Computed values

delafossite LaCuO₂ (space group R3̄m, No. 166) by PET-OMAD-S (machine-learned potential) -> G_VRH 17.08 GPa, Hill-averaged Young's modulus 48.82 GPa, single-crystal elastic constant C11 147.2 GPa, single-crystal elastic constant C12 108.1 GPa, single-crystal elastic constant C13 83.85 GPa, single-crystal elastic constant C33 190.6 GPa
ordered K₀.₂₅Li₀.₇₅F (space group Pm3̄m, No. 221) by DFT-PBEsol -> G_VRH 29.53 GPa, Hill-averaged Young's modulus 74.13 GPa, frequency of the highest optical mode at Γ in the computed cell 482.1 cm⁻¹, isotropic Poisson ratio (VRH) 0.255, polycrystalline longitudinal sound velocity 6.240 km s⁻¹, polycrystalline transverse sound velocity 3.578 km s⁻¹
Fe₉CoPd₂ (space group P4/mmm, No. 123) by MACE-MPA-0 (machine-learned potential) -> G_VRH 69.73 GPa, Hill-averaged Young's modulus 185.3 GPa, single-crystal elastic constant C11 303.5 GPa, single-crystal elastic constant C12 77.49 GPa, single-crystal elastic constant C13 162.2 GPa, single-crystal elastic constant C33 216.7 GPa
TiCoCu₂ (space group P4mm, No. 99) by MACE-MPA-0 (machine-learned potential) -> G_VRH 39.28 GPa, Hill-averaged Young's modulus 108.8 GPa, single-crystal elastic constant C11 176.3 GPa, single-crystal elastic constant C12 164.9 GPa, single-crystal elastic constant C13 127.1 GPa, single-crystal elastic constant C33 235.7 GPa
Sr₂SO (space group P4/mmm, No. 123) by DFT-PBEsol -> G_VRH 42.53 GPa, Hill-averaged Young's modulus 104.5 GPa, frequency of the highest optical mode at Γ in the computed cell 287.2 cm⁻¹, isotropic Poisson ratio (VRH) 0.228, polycrystalline longitudinal sound velocity 5.388 km s⁻¹, polycrystalline transverse sound velocity 3.199 km s⁻¹
wurtzite ZnO (space group P63mc) by DFT-PBEsol -> G_VRH 39.45 GPa, Hill-averaged Young's modulus 108.7 GPa, single-crystal elastic constant C11 203.1 GPa, single-crystal elastic constant C12 126.7 GPa, single-crystal elastic constant C13 111.9 GPa [measured: shear modulus 45 GPa (wurtzite), Young's modulus 122 GPa (hexagonal, polycrystal, 293 K), C11 209.7 GPa (single crystal), C12 121.1 GPa (single crystal, 300 K), C13 105.1 GPa (single crystal)]
LaVBN (space group P4/nmm, No. 129) by DFT-r2SCAN (remark: doubtful) -> G_VRH 74.59 GPa, Hill-averaged Young's modulus 190.7 GPa, single-crystal elastic constant C11 216.0 GPa, single-crystal elastic constant C12 146.1 GPa, single-crystal elastic constant C13 65.52 GPa, single-crystal elastic constant C33 305.6 GPa
ZrSi2N3 (space group P-3m1) by PET-OMat-S (machine-learned potential) -> G_VRH 137.4 GPa, Hill-averaged Young's modulus 341.7 GPa, single-crystal elastic constant C11 440.6 GPa, single-crystal elastic constant C12 161.3 GPa, single-crystal elastic constant C13 84.29 GPa, single-crystal elastic constant C33 459.3 GPa
Mo2CSi (space group P-6m2) by PET-OMAD-S (machine-learned potential) -> G_VRH 143.3 GPa, Hill-averaged Young's modulus 361.9 GPa, single-crystal elastic constant C11 387.8 GPa, single-crystal elastic constant C12 187.2 GPa, single-crystal elastic constant C13 171.9 GPa, single-crystal elastic constant C33 454.7 GPa
Al2InGaS6 (space group R3) by MACE-MPA-0 (machine-learned potential) -> G_VRH 33.50 GPa, Hill-averaged Young's modulus 88.98 GPa, single-crystal elastic constant C11 142.6 GPa, single-crystal elastic constant C12 72.73 GPa, single-crystal elastic constant C13 50.57 GPa, single-crystal elastic constant C33 144.2 GPa
Al2GeSiO7 (space group Cm) by MACE-MPA-0 (machine-learned potential) -> G_VRH 79.03 GPa, Hill-averaged Young's modulus 203.7 GPa
rutile germanium(IV) oxide (space group P4₂/mnm, No. 136) by PET-OMAD-S (machine-learned potential) -> G_VRH 130.3 GPa, Hill-averaged Young's modulus 328.4 GPa, single-crystal elastic constant C11 285.4 GPa, single-crystal elastic constant C12 177.1 GPa, single-crystal elastic constant C13 164.7 GPa, single-crystal elastic constant C33 528.9 GPa [measured: shear modulus 150.9 GPa (rutile, 293 K, Hill average of single-crystal elastic constants, ultrasonic pulse), Young's modulus 378 GPa (tetragonal), C11 337.2 GPa (single crystal, ultrasonics), C12 188.2 GPa (single crystal, ultrasonics), C13 187.4 GPa (single crystal, ultrasonics), C33 599.4 GPa (single crystal, ultrasonics)]
cubic boron monophosphide by DFT-PBEsol -> G_VRH 163.6 GPa, Hill-averaged Young's modulus 371.1 GPa, single-crystal elastic constant C11 346.0 GPa, single-crystal elastic constant C12 80.69 GPa, single-crystal elastic constant C44 188.1 GPa [measured: shear modulus 157 GPa (polycrystal, derived from nanoindentation modulus and X-ray bulk modulus), Young's modulus 324 GPa, C11 315 GPa (293 K), C12 100 GPa (zincblende, 298 K, Brillouin scattering), C44 160 GPa (zincblende, 298 K, Brillouin scattering)]
NiAs-type ScTe (space group P63/mmc) by SevenNet-0 (machine-learned potential) -> G_VRH 23.81 GPa, Hill-averaged Young's modulus 63.59 GPa, single-crystal elastic constant C11 77.74 GPa, single-crystal elastic constant C12 47.82 GPa, single-crystal elastic constant C13 58.99 GPa, single-crystal elastic constant C33 109.9 GPa
Heusler HfPd₂Al by PET-OMAD-S (machine-learned potential) -> G_VRH 24.06 GPa, Hill-averaged Young's modulus 68.71 GPa, single-crystal elastic constant C11 186.0 GPa, single-crystal elastic constant C12 144.2 GPa, single-crystal elastic constant C44 26.41 GPa, isotropic Poisson ratio (VRH) 0.428
scheelite-type NaO₄Re by DFT-PBEsol -> G_VRH 13.51 GPa, Hill-averaged Young's modulus 35.05 GPa, single-crystal elastic constant C11 50.03 GPa, single-crystal elastic constant C12 11.63 GPa, single-crystal elastic constant C13 21.47 GPa
NbRu2Al (space group P4/mmm) by PET-OMAD-S (machine-learned potential) -> G_VRH 115.5 GPa, Hill-averaged Young's modulus 295.2 GPa, single-crystal elastic constant C11 373.4 GPa, single-crystal elastic constant C12 159.8 GPa, single-crystal elastic constant C13 134.2 GPa, single-crystal elastic constant C33 397.3 GPa
B₂NP (space group Amm2, No. 38) by GFN1-xTB (tight binding) -> G_VRH 76.74 GPa, Hill-averaged Young's modulus 200.0 GPa, isotropic Poisson ratio (VRH) 0.303, polycrystalline longitudinal sound velocity 10.23 km s⁻¹, polycrystalline transverse sound velocity 5.441 km s⁻¹
hawleyite (cadmium monosulfide) by DFT-PBEsol -> G_VRH 17.50 GPa, Hill-averaged Young's modulus 47.94 GPa, single-crystal elastic constant C11 74.14 GPa, single-crystal elastic constant C12 54.88 GPa, single-crystal elastic constant C44 26.09 GPa [measured: CdS (P63mc): shear modulus 15 GPa, Young's modulus 45 GPa]
ordered Rb₀.₂₅K₀.₇₅I (space group Pm3̄m, No. 221) by PET-OMAD-S (machine-learned potential) -> G_VRH 5.17 GPa, Hill-averaged Young's modulus 13.39 GPa, frequency of the highest optical mode at Γ in the computed cell 91.37 cm⁻¹, formation energy referenced to the Fm3̄m phases of KI and RbI 4.470 meV/atom, isotropic Poisson ratio (VRH) 0.296, polycrystalline longitudinal sound velocity 2.320 km s⁻¹
Mo₃Ag (space group Pm3̄n, No. 223) by MACE-MPA-0 (machine-learned potential) -> G_VRH 63.97 GPa, Hill-averaged Young's modulus 177.9 GPa, single-crystal elastic constant C11 412.8 GPa, single-crystal elastic constant C12 199.0 GPa, single-crystal elastic constant C44 44.77 GPa, isotropic Poisson ratio (VRH) 0.390
ordered Sc₀.₆Al₀.₄N (space group I4/mmm, No. 139) by MACE-MPA-0 (machine-learned potential) -> G_VRH 143.2 GPa, Hill-averaged Young's modulus 347.7 GPa, single-crystal elastic constant C11 400.0 GPa, single-crystal elastic constant C12 51.36 GPa, single-crystal elastic constant C13 132.8 GPa, single-crystal elastic constant C33 402.5 GPa
ordered In₀.₅Al₀.₅N (space group I4̄2d, No. 122) by PET-OMAD-S (machine-learned potential) -> G_VRH 73.84 GPa, Hill-averaged Young's modulus 192.4 GPa, single-crystal elastic constant C11 221.9 GPa, single-crystal elastic constant C12 136.6 GPa, single-crystal elastic constant C13 133.1 GPa, single-crystal elastic constant C33 213.4 GPa
xenotime-type lutetium(III) phosphate by PET-OMAD-S (machine-learned potential) -> G_VRH 68.73 GPa, Hill-averaged Young's modulus 172.3 GPa, single-crystal elastic constant C11 211.4 GPa, single-crystal elastic constant C12 54.40 GPa, single-crystal elastic constant C13 60.37 GPa, single-crystal elastic constant C33 284.1 GPa [measured: shear modulus 73.3 GPa (Hill average of elastic constants measured by Brillouin scattering), Young's modulus 192.1 GPa (Hill average of elastic constants measured by Brillouin scattering), C11 320 GPa (Brillouin scattering), C12 36 GPa (Brillouin scattering), C13 115 GPa (Brillouin scattering), C33 382 GPa (Brillouin scattering)]
antifluorite dipotassium monoxide by DFT-PBEsol -> G_VRH 14.17 GPa, Hill-averaged Young's modulus 36.91 GPa, single-crystal elastic constant C11 67.43 GPa, single-crystal elastic constant C12 12.99 GPa, single-crystal elastic constant C44 8.86 GPa, frequency of the highest optical mode at Γ in the computed cell 303.6 cm⁻¹
RuIrGeTi (space group P4mm, No. 99) by MACE-MPA-0 (machine-learned potential) (remark: doubtful: the cell is unstable against strain in DFT) -> G_VRH 52.73 GPa, Hill-averaged Young's modulus 146.8 GPa, single-crystal elastic constant C11 242.5 GPa, single-crystal elastic constant C12 219.6 GPa, single-crystal elastic constant C13 189.1 GPa, single-crystal elastic constant C33 393.4 GPa
perovskite barium metastannate, pressure: 10 GPa by DFT-PBEsol -> G_VRH 114.0 GPa, Hill-averaged Young's modulus 287.3 GPa, single-crystal elastic constant C11 368.4 GPa, single-crystal elastic constant C12 114.9 GPa, single-crystal elastic constant C44 106.2 GPa [measured: BaSnO3 (cubic, Pm-3m) at ambient pressure: shear modulus 99.9 GPa (ceramic, 298 K, about 95% dense), Young's modulus 244 GPa (ceramic, 298 K, about 95% dense)]
Li3Sb (space group Fm-3m), -2.25% uniaxial strain along [111] by DFT-PBEsol -> G_VRH 29.35 GPa, Hill-averaged Young's modulus 69.50 GPa, total energy per atom referenced to zero strain 2.784 meV/atom, uniaxial stress σ (positive in tension) -2.422 GPa, isotropic Poisson ratio (VRH) 0.184
cubic dirubidium sulfide, uniaxial [001] strain of +1.5% by DFT-PBEsol -> G_VRH 8.04 GPa, Hill-averaged Young's modulus 20.96 GPa, total energy per atom referenced to zero strain 0.336 meV/atom, uniaxial stress σ (positive in tension) 0.390 GPa, isotropic Poisson ratio (VRH) 0.303
B1 silver monobromide by DFT-PBEsol -> G_VRH 10.47 GPa, Hill-averaged Young's modulus 29.46 GPa, single-crystal elastic constant C11 78.05 GPa, single-crystal elastic constant C12 39.71 GPa, single-crystal elastic constant C44 6.82 GPa, frequency of the highest optical mode at Γ in the computed cell 134.6 cm⁻¹ [measured: shear modulus 9 GPa (rocksalt), Young's modulus 24.7 GPa, C11 56.3 GPa (bromyrite, single crystal, 299 K), C12 34.14 GPa (195 K), C44 7.2 GPa (300 K)]
ordered Sc₀.₇₅Al₀.₂₅N (space group I4/mmm, No. 139) by DFT-PBEsol -> G_VRH 165.1 GPa, Hill-averaged Young's modulus 395.7 GPa, single-crystal elastic constant C11 406.4 GPa, single-crystal elastic constant C12 111.5 GPa, single-crystal elastic constant C13 125.9 GPa
CdZn₂Se₂Te (space group P3m1, No. 156) by Stillinger-Weber (force field) -> G_VRH 28.15 GPa, Hill-averaged Young's modulus 73.43 GPa, single-crystal elastic constant C11 111.4 GPa, single-crystal elastic constant C12 47.18 GPa, single-crystal elastic constant C13 38.05 GPa, single-crystal elastic constant C33 96.37 GPa